Computed values

HfNbTe [P4/nmm], at: X | r2SCAN+D4, harmonic | upper edge divided by lower edge of the lowest-frequency gap in the r2SCAN phonon spectrum (set to 1 without a gap): 1 | zero-point energy (ZPE) calculated with r2SCAN: 24.2 meV atom⁻¹ | r2SCAN phonon entropy S<sub>ph</sub>(298 K): 116.4 J/(mol K) | harmonic phonon specific heat C<sub>ph</sub> at 298 K using the r2SCAN functional: 72.3 J/(mol K) | minimum X-point phonon frequency calculated with r²SCAN (negative values denote imaginary modes): 76 cm⁻¹
Sn<sub>2</sub>SbSe<sub>2</sub>I<sub>3</sub> [Cmc2<sub>1</sub>] | a learned potential, harmonic, at constant volume, on a structure that the potential relaxed and DFT didn't | harmonic heat capacity at 298 K by a learned potential: 195.2 J/(mol K)
LaTc2Ga2B [P4/mmm], at: A | a learned potential, harmonic, at constant volume, on a structure that the potential relaxed and DFT didn't | harmonic heat capacity at 298 K by a learned potential: 131.4 J/(mol K)
B3 BeS | PBEsol, quasi-harmonic to first order, at constant pressure, with the electrons' part, if any | constant-pressure heat capacity at room temperature calculated with PBEsol: 36.4 J/(mol K); vs lab value: heat capacity 34 J/(mol K) (298 K)
CaMnO<sub>2</sub> [R-3m] | harmonic phonons (r2SCAN+U, with PBE+U's Born charges) | r2SCAN+U most negative phonon frequency (0 if no imaginary modes): 0 cm⁻¹ | maximum phonon frequency ω<sub>max</sub> calculated with r²SCAN+U: 557 cm⁻¹ | average phonon frequency (r2SCAN+U): 283 cm⁻¹ | first phononic bandgap edge ratio f<sub>upper</sub>/f<sub>lower</sub> from r2SCAN+U (1 when there is no gap): 1 | zero-point vibrational energy (ZPVE) calculated with r2SCAN+U: 52.6 meV atom⁻¹ | S<sub>vib</sub> (298 K, r2SCAN+U): 86.4 J/(mol K)
AlB2-type ThAl<sub>2</sub> | PBEsol, harmonic | ratio of upper to lower edge frequency of the lowest phonon band gap (PBEsol, 1 if no gap): 1.3 | ZPE (PBEsol): 37.5 meV atom⁻¹ | harmonic lattice entropy at 298 K from PBEsol phonons: 93.3 J/(mol K)
B1 NbC | r2SCAN, quasi-harmonic to first order, at constant pressure | r2SCAN isobaric heat capacity at room temperature: 38.4 J/(mol K); vs lab value: heat capacity 36.8 J/(mol K) (B1)
Cs<sub>2</sub>PbF<sub>4</sub> [Aea2] | a learned potential, harmonic, at constant volume, on a structure that the potential relaxed and DFT didn't | harmonic heat capacity at 298 K by a learned potential: 166.6 J/(mol K)
NaCl-type BaSe | LDA | average linear CTE at room temperature: 12.60 10⁻⁶/K | average Grüneisen parameter at room temperature: 1.408 | heat capacity C<sub>p</sub> at room temperature: 49.66 J/(mol K) | S at 298.15 K: 89.60 J/(mol K); vs lab value: standard entropy 89.6 J/(mol K) (298 K)
Ba<sub>2</sub>Sr [Cmcm], temperature: 300 | PET-OMat, anharmonic (SCPH), at 300 K, on a structure that the potential relaxed and DFT didn't | volume at room temperature from SCPH with a machine-learned potential: 61.72 Å³ per atom | MLP-based SCPH phonon entropy S<sub>ph</sub> at room temperature: 180.3 J/(mol K)
Te2Cl [C2/m] | a learned potential, harmonic, at constant volume, on a structure that the potential relaxed and DFT didn't | harmonic heat capacity at 298 K by a learned potential: 72.9 J/(mol K)
diamond (C) | LDA | average linear CTE at room temperature: 0.991 10⁻⁶/K | average Grüneisen parameter at room temperature: 0.749 | heat capacity C<sub>p</sub> at room temperature: 6.118 J/(mol K) | S at 298.15 K: 2.262 J/(mol K); vs lab value: linear thermal expansion coefficient 1 10⁻⁶/K (diamond, 298 K), Grüneisen parameter 1.1 (diamond, 293 K, from expansion), heat capacity 6.03 J/(mol K) (diamond, normal conditions), standard entropy 2.38 J/(mol K) (298.15 K, evaluated compilation)
D022 VAl<sub>3</sub> | PET-OMAD-S (machine-learned potential) | lowest q = 0 optical phonon frequency ν<sub>opt</sub> (minus sign if imaginary): 227.5 cm⁻¹ | average linear CTE at room temperature: 13.13 10⁻⁶/K | basal-plane linear expansion coefficient α<sub>⊥</sub> at room temperature: 13.40 10⁻⁶/K | c-axis coefficient of thermal expansion (CTE) at room temperature: 12.61 10⁻⁶/K | average Grüneisen parameter at room temperature: 1.815 | heat capacity C<sub>p</sub> at room temperature: 88.32 J/(mol K)
HfPtSi [Pnma] | PBEsol | lowest q = 0 optical phonon frequency ν<sub>opt</sub> (minus sign if imaginary): 76.93 cm⁻¹ | average linear CTE at room temperature: 7.605 10⁻⁶/K | average Grüneisen parameter at room temperature: 2.000 | heat capacity C<sub>p</sub> at room temperature: 68.94 J/(mol K) | S at 298.15 K: 94.14 J/(mol K)
LuNi<sub>2</sub>In [Fm-3m] | PBEsol, quasi-harmonic to first order, at constant pressure, with the electrons' part, if any | constant-pressure heat capacity at room temperature calculated with PBEsol: 100.8 J/(mol K)
wurtzite BP, under an applied pressure of 4 GPa | PET-OMAD-S (machine-learned potential) | lowest q = 0 optical phonon frequency ν<sub>opt</sub> (minus sign if imaginary): 186.7 cm⁻¹ | average linear CTE at room temperature: 1.788 10⁻⁶/K | basal-plane linear expansion coefficient α<sub>⊥</sub> at room temperature: 0.742 10⁻⁶/K | c-axis coefficient of thermal expansion (CTE) at room temperature: 3.880 10⁻⁶/K | average Grüneisen parameter at room temperature: 0.444 | heat capacity C<sub>p</sub> at room temperature: 29.64 J/(mol K); vs lab value: BP (F-43m) at ambient pressure: linear thermal expansion coefficient 2.94 10⁻⁶/K (300 K, handbook value), linear thermal expansion coefficient 2.9 10⁻⁶/K (293 K), linear thermal expansion coefficient 2.9 10⁻⁶/K (300 K), heat capacity 29.6 J/(mol K) (300 K)